Simulation summary

We ran PET-MAD, harmonic, on a structure that the potential relaxed and DFT didn't on (CF4)(ClF3) [Cm] and found that its lowest optical phonon at Γ (negative if imaginary) by a learned potential is 34 cm⁻¹, its highest phonon at Γ without the LO shift by a learned potential is 1236 cm⁻¹, its lowest phonon among the waves that double the cell (negative if imaginary) by a learned potential is -2 cm⁻¹ and its top of the phonon spectrum by a learned potential is 1260 cm⁻¹.

We ran PET-OMat, harmonic (on a structure that the potential relaxed and DFT didn't) on monoclinic sodium aluminum chromium fluoride NaAlCrF6 [Pc] (element: Cr) and found that its lowest optical phonon at Γ (negative if imaginary) by a learned potential is 59 cm⁻¹, its highest phonon at Γ without the LO shift by a learned potential is 641 cm⁻¹, its lowest phonon among the waves that double the cell (negative if imaginary) by a learned potential is 46 cm⁻¹, its most imaginary phonon (negative, or 0 if there is none) by a learned potential is 0 cm⁻¹, its top of the phonon spectrum by a learned potential is 642 cm⁻¹ and its mean phonon frequency by a learned potential is 292 cm⁻¹.

We ran a learned potential, harmonic, on a structure that the potential relaxed and DFT didn't on hexagonal HCl [P63/m] and found that its lowest optical phonon at Γ (negative if imaginary) by a learned potential is 38 cm⁻¹, its highest phonon at Γ without the LO shift by a learned potential is 2904 cm⁻¹, its lowest phonon among the waves that double the cell (negative if imaginary) by a learned potential is -57 cm⁻¹, its most imaginary phonon (negative, or 0 if there is none) by a learned potential is -122 cm⁻¹ and its top of the phonon spectrum by a learned potential is 2917 cm⁻¹. Measurements on HCl (Cmc21) find a highest zone-centre phonon of 2748 cm⁻¹ (77 K, vibrational spectroscopy).

When cubic gadolinium magnesium osmium hydride GdMgOsH6 [F-43m] (element: H) is calculated with a learned potential, harmonic, on a structure that the potential relaxed and DFT didn't, the lowest optical phonon at Γ (negative if imaginary) by a learned potential is 129 cm⁻¹, the highest phonon at Γ without the LO shift by a learned potential is 1858 cm⁻¹, the lowest phonon among the waves that double the cell (negative if imaginary) by a learned potential is 64 cm⁻¹, the most imaginary phonon (negative, or 0 if there is none) by a learned potential is 0 cm⁻¹, the top of the phonon spectrum by a learned potential is 1858 cm⁻¹ and the mean phonon frequency by a learned potential is 744 cm⁻¹.

When tetragonal palladium indium phosphide Pd5InP [P4/mmm] is calculated with PET-MAD, harmonic (on a structure that the potential relaxed and DFT didn't), the lowest optical phonon at Γ (negative if imaginary) by a learned potential is 80 cm⁻¹, the highest phonon at Γ without the LO shift by a learned potential is 312 cm⁻¹, the lowest phonon among the waves that double the cell (negative if imaginary) by a learned potential is 43 cm⁻¹, the most imaginary phonon (negative, or 0 if there is none) by a learned potential is 0 cm⁻¹, the top of the phonon spectrum by a learned potential is 312 cm⁻¹ and the mean phonon frequency by a learned potential is 156 cm⁻¹.

We ran a learned potential, harmonic, on a structure that the potential relaxed and DFT didn't on orthorhombic Ca4BiTe2I [Cmmm] and found that its lowest optical phonon at Γ (negative if imaginary) by a learned potential is 45 cm⁻¹, its highest phonon at Γ without the LO shift by a learned potential is 226 cm⁻¹, its lowest phonon among the waves that double the cell (negative if imaginary) by a learned potential is 35 cm⁻¹, its most imaginary phonon (negative, or 0 if there is none) by a learned potential is 0 cm⁻¹, its top of the phonon spectrum by a learned potential is 228 cm⁻¹ and its mean phonon frequency by a learned potential is 117 cm⁻¹.

We ran a learned potential, harmonic, on a structure that the potential relaxed and DFT didn't on hexagonal KTa3O5F6 [P-6] and found that its lowest optical phonon at Γ (negative if imaginary) by a learned potential is -43 cm⁻¹, its highest phonon at Γ without the LO shift by a learned potential is 959 cm⁻¹, its lowest phonon among the waves that double the cell (negative if imaginary) by a learned potential is -43 cm⁻¹, its most imaginary phonon (negative, or 0 if there is none) by a learned potential is -43 cm⁻¹ and its top of the phonon spectrum by a learned potential is 981 cm⁻¹.

When tetragonal scandium nickel iridium hydride Sc2NiIrH [P4/mmm] (element: H) is calculated with a learned potential, harmonic, on a structure that the potential relaxed and DFT didn't, the lowest optical phonon at Γ (negative if imaginary) by a learned potential is 110 cm⁻¹, the highest phonon at Γ without the LO shift by a learned potential is 1623 cm⁻¹, the lowest phonon among the waves that double the cell (negative if imaginary) by a learned potential is 64 cm⁻¹, the most imaginary phonon (negative, or 0 if there is none) by a learned potential is 0 cm⁻¹, the top of the phonon spectrum by a learned potential is 1662 cm⁻¹ and the mean phonon frequency by a learned potential is 354 cm⁻¹.

When tetragonal barium bismuth fluoride Ba2BiF [P4/nmm] is calculated with PET-MAD, harmonic (on a structure that the potential relaxed and DFT didn't), the lowest optical phonon at Γ (negative if imaginary) by a learned potential is 41 cm⁻¹, the highest phonon at Γ without the LO shift by a learned potential is 259 cm⁻¹, the lowest phonon among the waves that double the cell (negative if imaginary) by a learned potential is 21 cm⁻¹, the most imaginary phonon (negative, or 0 if there is none) by a learned potential is 0 cm⁻¹, the top of the phonon spectrum by a learned potential is 281 cm⁻¹ and the mean phonon frequency by a learned potential is 109 cm⁻¹.

When rhombohedral barium iridium oxide Ba3Ir2O9 [R-3m] is calculated with PET-OMat, harmonic, on a structure that the potential relaxed and DFT didn't, the lowest optical phonon at Γ (negative if imaginary) by a learned potential is -37 cm⁻¹, the highest phonon at Γ without the LO shift by a learned potential is 711 cm⁻¹, the lowest phonon among the waves that double the cell (negative if imaginary) by a learned potential is -9 cm⁻¹, the most imaginary phonon (negative, or 0 if there is none) by a learned potential is -37 cm⁻¹ and the top of the phonon spectrum by a learned potential is 714 cm⁻¹.

When tetragonal Zr4PdAl intermetallic [I422] is calculated with PET-OMat, harmonic (on a structure that the potential relaxed and DFT didn't), the lowest optical phonon at Γ (negative if imaginary) by a learned potential is 88 cm⁻¹, the highest phonon at Γ without the LO shift by a learned potential is 331 cm⁻¹, the lowest phonon among the waves that double the cell (negative if imaginary) by a learned potential is 57 cm⁻¹, the most imaginary phonon (negative, or 0 if there is none) by a learned potential is 0 cm⁻¹, the top of the phonon spectrum by a learned potential is 331 cm⁻¹ and the mean phonon frequency by a learned potential is 147 cm⁻¹.

We ran a learned potential, harmonic, on a structure that the potential relaxed and DFT didn't on tetragonal cesium selenide Cs2Se [P4/nmm] and found that its lowest optical phonon at Γ (negative if imaginary) by a learned potential is 30 cm⁻¹, its highest phonon at Γ without the LO shift by a learned potential is 124 cm⁻¹, its lowest phonon among the waves that double the cell (negative if imaginary) by a learned potential is 15 cm⁻¹, its most imaginary phonon (negative, or 0 if there is none) by a learned potential is 0 cm⁻¹, its top of the phonon spectrum by a learned potential is 147 cm⁻¹ and its mean phonon frequency by a learned potential is 66 cm⁻¹.

We ran a learned potential, harmonic, on a structure that the potential relaxed and DFT didn't on hexagonal NaCu3In5 intermetallic [P6/mmm] (element: Na) and found that its lowest optical phonon at Γ (negative if imaginary) by a learned potential is 41 cm⁻¹, its highest phonon at Γ without the LO shift by a learned potential is 218 cm⁻¹, its lowest phonon among the waves that double the cell (negative if imaginary) by a learned potential is 20 cm⁻¹, its most imaginary phonon (negative, or 0 if there is none) by a learned potential is 0 cm⁻¹, its top of the phonon spectrum by a learned potential is 218 cm⁻¹ and its mean phonon frequency by a learned potential is 112 cm⁻¹.

We ran a learned potential, harmonic, on a structure that the potential relaxed and DFT didn't on monoclinic Te6O11Cl2 [P21] and found that its lowest optical phonon at Γ (negative if imaginary) by a learned potential is 30 cm⁻¹, its highest phonon at Γ without the LO shift by a learned potential is 836 cm⁻¹, its lowest phonon among the waves that double the cell (negative if imaginary) by a learned potential is 10 cm⁻¹, its most imaginary phonon (negative, or 0 if there is none) by a learned potential is 0 cm⁻¹, its top of the phonon spectrum by a learned potential is 849 cm⁻¹ and its mean phonon frequency by a learned potential is 312 cm⁻¹.